According to HSE, a N-on-O antisite defect in amorphous Hf18.18Si18.18N18.18O45.45 (at.%) (remark: this method failed its lab check in oxides; a learned potential made the glass) has a standard deviation over sites of the transition level above valence band (0/-1) of 0.45 eV.
At the HSE level, ordered Sr0.5Ca0.5CdPb (#156) shows a calculated band gap of 0.0 eV.
According to r²SCAN+rVV10, CuS6Br2 (#2) has a nearest neighbours (S–S) of 2.06 Å, a nearest neighbours (Cu–S) of 2.32 Å and a nearest neighbours (Cu–Br) of 2.43 Å.
According to r²SCAN, TcCaO4Br (#12) has an energy of formation of -2.0 eV per atom.
According to r²SCAN + spin-orbit coupling, FeNi2S4 (#227) has an orbital moments (spins along a, Ni) of 0.045 μB and an orbital moments (spins along a, Fe) of 0.037 μB.
According to r²SCAN+U+rVV10, C2H18MnN2O12S2 (#2) has an electrons per atom (filled shells, N 2p) of 3.9, a band centre from the valence band top (filled shells, N 2p) of -7.93 eV, an electrons per atom (filled shells, H 1s) of 0.5, a band centre from the valence band top (filled shells, H 1s) of -7.40 eV, an electrons per atom (filled shells, Mn 3d) of 5.2 and a band centre from the valence band top (filled shells, Mn 3d) of -1.70 eV.
At the r²SCAN level, GaNi5Sb (#123) shows a mean Bader charge (Ni) of -0.13 e, a mean Bader charge (Ga) of 0.44 e and a mean Bader charge (Sb) of 0.21 e.
According to r²SCAN, MoNb2Ta (#216) has a permittivity at 633 nm (ε1) of -2.6 and a permittivity at 633 nm (ε2) of 19.
According to r²SCAN+U shifted to the HSE06 gap, Sn2CeLiBr8 (#10) has an onset of direct absorption at 1 per μm of 3.72 eV, a calculated onset above band gap of 0.33 eV, an onset of direct absorption at 10 per μm of 4.49 eV, a direct absorption at 589 nm of 0.00 per μm and an efficiency of an ideal solar cell 0.5 μm thick by direct absorption of 0.6 %.
At the revPBE+D3 level, orthorhombic ZnSb (Pbca) shows a bulk modulus of 59 GPa. Experimentally, it has a bulk modulus of 54.8 GPa (roughly, at 300 K, from ultrasonic elastic constants).
At the r²SCAN level, Mg3ZnS4 (P-43m) shows an electron Frohlich coupling of 0.822, an electron polaron binding of 41 meV, an electron polaron mass of 0.31 m_e, a hole Frohlich coupling of 1.92, a hole polaron binding of 98 meV and a hole polaron mass of 2.2 m_e.
According to r²SCAN+rVV10, CaBaPCl (#160) has an energy above hull of 44 meV/atom, a cohesive energy of 4.27 eV/atom and a density of 3.40 g/cm³.
According to RPBE, orthorhombic yttrium barium copper oxide has a longitudinal speed of sound of 5.02 km/s, a transverse speed of sound of 2.80 km/s and a Debye temperature of 376 K. In experiments on Ba2YCu3O7 (Pmmm), the longitudinal speed of sound is 4.2 km/s (ceramic, 300 K), the transverse speed of sound is 2.6 km/s (ceramic, 300 K) and the Debye temperature is 383 K (calorimetric, from T^3 term at 6-12 K; oxygen-deficient, O7-δ).
At the r²SCAN level, ordered YAs0.2P0.8 (#71) shows an absorption of a small sphere in water (400 to 700 nm) of 12 μm²/μm³ and an absorption of a small sphere in water (700 to 1350 nm) of 4.0 μm²/μm³.
According to r²SCAN, GeOSe (#24) has an electron mass (along a) of 0.32 m_e, an electron mass (along b) of 0.40 m_e and an electron mass (along c) of 0.44 m_e.
According to r²SCAN, diffusion of Ga-site Sn via Ga vacancies in gallium nitride (doubly negative) has a migration barrier (within the (0 0 1) plane) of 2.38 eV, a top of the highest hop in which the guest moves of 1.31 eV and a upper bound on the migration barrier (in all three dimensions) of 2.44 eV.